DFT results

formula  space group  system  functional  remark  result  experiment
HgCdSeS  R3m  In on Cd's site, in the growth that favours it most  r²SCAN+rVV10 with HSE06 band edges  -  formation energy E_f of the defect with charge +1 for a Fermi level at the top of the valence band -0.58 eV; formation energy E_f of the defect with charge 0 for a Fermi level at the top of the valence band 0.11 eV  -
LaCrCl2F4  I4/mmm  -  PBEsol  -  net magnetization 0.4 μB/atom  -
Ba4TiAs4  P-43n  -  r²SCAN+rVV10  -  atomic volume 34 Å³ per atom  volume 33.94 Å³/atom (diffraction)
Cu3(TeO3)2F2  C2/m  -  r²SCAN+rVV10  -  in-plane electron effective mass 14 mₑ; electron DOS effective mass 16 mₑ; NC (300 K) 1.6e+21 cm⁻³; energy of the next same-spin conduction band above the lowest conduction band 0.00 eV; hole effective mass 2.3 mₑ; hole eff. mass (in-plane) 1.8 mₑ  -
RbVBr5  Imm2  -  r²SCAN+U+rVV10  -  main component Vzz of the EFG tensor at Rb -4.40 ×10²¹ V/m²; asymmetry parameter η of the Rb EFG tensor 0.03; magnitude of the Rb quadrupole coupling constant 14.2 MHz; Rb NQR frequency ν_NQR (highest line) 7.10 MHz; main component Vzz of the EFG tensor at V 11.0 ×10²¹ V/m²; asymmetry parameter η of the V EFG tensor 0.27  -
Ag2HgGeSe3Te  Cm  at 2 GPa  r²SCAN  -  lattice parameter along the a axis 8.538 angstrom; b 8.261 angstrom; c-axis lattice parameter 7.271 angstrom; calculated density 6.692 g/cm3; mean nearest-neighbour (NN) spacing 2.485 angstrom; min. Ag–1NN distance 2.564 angstrom  -
rutile GeO2  P42/mnm  V_Ge defect  r²SCAN  the host may rearrange around v_Ge(-1); v_Ge can rearrange into a lower defect  E(-1/-2) - E_VBM 0.58 eV  -
BaCuV2O7  Pnma  -  r²SCAN  -  net magnetization 0.1 μB/atom  -